Calculated properties

When AgAuGa (#187) is calculated with DFT (r2SCAN), the B0 is 104 GPa.
We ran DFT-PBEsol on In4SnSb2Se (#5) and found that its average volume per atom is 33.7 Å³/atom.
When the Zn_{In} defect in In2MnZr2S6 (#12) (sublattice concentration 1/6) is calculated with hybrid DFT (HSE06) (remark: not the ground state), the theoretical widest band gap in the vicinity of the Fermi level is 0.309 eV, the theoretical E_LUMO − E_HOMO is 0.309 eV, the total magnetization of the cell is 14 Bohr magnetons and the maximum site-projected spin moment is 4.543 Bohr magnetons.
We ran DFT (r2SCAN) on Ac3ScP2N6 (#164) and found that its splitting of the top two valence bands is 0.49 eV.
When La2Au3Sn (#25) is calculated with DFT (r2SCAN), the modulus of rigidity is 28.1 GPa, the Young modulus is 75.2 GPa, the Poisson's coefficient ν is 0.34, the calculated density is 10.9 g/cm³, the bulk modulus is 71.7 GPa and the universal elastic anisotropy (AU) is 0.46.
When Au3InTiTe4 (#215) is calculated with hybrid DFT (HSE06), the high-frequency relative permittivity is 11.4, the n is 3.38, the birefringence δ is 0.000, the normal-incidence reflectance below the band gap is 0.295 and the electronic polarizability is 51.6 Å³ per formula unit.
We ran PBEsol+DMFT on CoPdAg2In (P3m1) (+1.6% biaxial strain in the (0001) plane) and found that its maximum long-time d-shell magnetic moment in the paramagnetic phase is 1.899 Bohr magnetons and its maximum equal-time d-shell moment is 1.973 Bohr magnetons.
We ran r2SCAN shifted to the HSE06 gap on Na3Sc3ZrSe8 (R-3m) and found that its no(589 nm) is 3.16 and its real part of the refractive index for E ∥ c at 589 nm is 2.59.
When TmCo2Si2 (#139) is calculated with DFT (r2SCAN), the reflectance trough wavelength is 480 nm and the reflectivity at the bottom of the spectral dip is 38 %.
When CaF2 (Fm-3m) is measured, the bulk modulus is 81 GPa (fluorite, isothermal, zero pressure). When CaF2 (Fm-3m) is calculated with BLYP, the B0 is 76 GPa.
We ran DFT (r2SCAN) on Zr3NbCo8 (#160) and found that its E_form is -0.16 eV atom⁻¹.
When the Sn–β-Ga2O3(100) interface is calculated with r2SCAN with HSE06 band edges (remark: this method failed its lab check), the electron barrier height is 0.72 eV and the hole barrier height is 3.47 eV.
We ran r2SCAN+SOC on thallium hexachloroplatinate (#225) and found that its S (undoped, τ ∝ 1/DOS, 900 K) is -825 uV/K.
When Ba3MgH8 (#186) is calculated with DFT (r2SCAN), the average volume per atom is 15.1 Å³/atom.
We ran r2SCAN+rVV10 on Rb2Pt3USe6 (#69) and found that its effective hole mass parallel to b is 1.9 m₀, its mh* (∥ c) is 3.0 m₀ and its hole eff. mass (a direction) is 4.4 m₀.
When C9H14N3O10S3Tb (#2) is calculated with r2SCAN+rVV10, the minimum H–O interatomic distance is 0.97 Å, the minimum H–C interatomic distance is 1.09 Å, the minimum C–O interatomic distance is 1.25 Å, the minimum N–C interatomic distance is 1.33 Å, the minimum C–S interatomic distance is 1.74 Å and the minimum Tb–O interatomic distance is 2.33 Å.
When Sr4CuAu (#123) is calculated with PET-OMat-S (machine-learned potential), the E_form is -0.23 eV atom⁻¹.
We ran r2SCAN+rVV10 shifted to the HSE06 gap on BaHfSe2S (P4/mmm) and found that its theoretical excess of the optical onset over the energy gap is 0.49 eV, its photon energy at which the direct absorption coefficient reaches 10 μm⁻¹ is 2.02 eV, its direct absorption coefficient at 589 nm is 13 per μm and its ideal solar conversion efficiency of a 0.5 micron thick PV cell without phonon-assisted absorption is 19.2 %.
When Fr6IBr5 (#12) is calculated with r2SCAN+rVV10, the Vzz(I) is -0.61 ×10²¹ V/m², the asymmetry parameter of the electric field gradient at I is 0.02, the I quadrupolar coupling constant CQ (absolute value) is 10.2 MHz and the highest I NQR frequency is 3.06 MHz.
We ran r2SCAN with HSE06 band edges on the V_{Si} defect in CaMg3SiN4 (#88) (at the allowed chemical potentials that minimize its formation energy) (remark: further charges may be stable) and found that its formation energy (charge -2, Fermi level at VBM) is 10.89 eV, its formation energy (charge -3, Fermi level at VBM) is 12.93 eV and its formation energy (charge -4, Fermi level at VBM) is 15.54 eV.
We ran AM05 on Ca3Ag2 (#71) and found that its E_form is -0.20 eV atom⁻¹.
We ran DFT (r2SCAN) on PbPa2F11 (#72) and found that its net spin moment is 0.07 Bohr magnetons per atom.
We ran r2SCAN+U on Mn2OF3 (#63) and found that its occupation n_3d per Mn atom is 5.0, its occupied Mn 3d band centre relative to the VBM is -3.29 eV, its occupation n_2p per O atom is 5.1, its occupied O 2p band centre relative to the VBM is -3.43 eV, its occupation n_2p per F atom is 5.7 and its occupied F 2p band centre relative to the VBM is -5.40 eV.
When Mg2PdO4 (#74) is calculated with RS-DDH, the theoretical widest band gap in the vicinity of the Fermi level is 2.819 eV and the theoretical E_LUMO − E_HOMO is 2.819 eV.
We ran DFT (r2SCAN) on the (110) facet of chalcopyrite BeGeN2 (BeGeN2 termination above BeGeN2) and found that its shift of the outer N atoms toward the vacuum, relative to the slab midplane is 0.00 Å, its shift of the outer Be atoms toward the vacuum, relative to the slab midplane is -0.22 Å and its shift of the outer Ge atoms toward the vacuum, relative to the slab midplane is -0.18 Å.
We ran DFT (r2SCAN) on BaTe2O6 (Cmcm) and found that its hole eff. mass (a direction) is 1.0 m₀ and its mh* (∥ c) is 4.8 m₀.
When Rb6NpO6 (#148) is calculated with r2SCAN+U, the O quadrupolar coupling constant CQ (absolute value) is 1.97 MHz and the highest O NQR frequency is 0.587 MHz.
When C2H6Te2 (#15) is calculated with r2SCAN+rVV10, the electron effective mass is 0.44 m₀.
Experimentally, MnBr2 (trigonal, P-3m1) has an ordered moment of 5 μB (for Mn, 1.35 K). When manganese(II) bromide (#166) is calculated with hybrid DFT (HSE06), the maximum absolute site-projected moment within Mn spheres is 4.57 Bohr magnetons.
When VPt12Zn3 (#123) is calculated with DFT (r2SCAN), the single-crystal elastic constant C11 is 331 GPa, the single-crystal elastic constant C12 is 196 GPa, the single-crystal elastic constant C13 is 198 GPa, the single-crystal elastic constant C33 is 321 GPa, the single-crystal elastic constant C44 is 111 GPa and the single-crystal elastic constant C66 is 114 GPa.
When negative charge carriers (e⁻) in BaBiO2I (#63) is calculated with r2SCAN+SOC, the peak τ-scaled power factor σS²/τ at room temperature is 10 ×10¹⁰ W/(m K² s), the peak τ-scaled power factor σS²/τ at 600 K is 21 ×10¹⁰ W/(m K² s) and the peak τ-scaled power factor σS²/τ at 900 K is 30 ×10¹⁰ W/(m K² s).
Measurements on Gd2CuO4 (I4/mmm) find an electronic permittivity of 5.9 (single crystal, in the basal plane, 300 K, infrared reflectance). When Gd2CuO4 (I4/mmm) (on the r2SCAN+U structure) is calculated with r2SCAN+U with independent particles and HSE06's gap, the high-frequency relative permittivity is 4.71.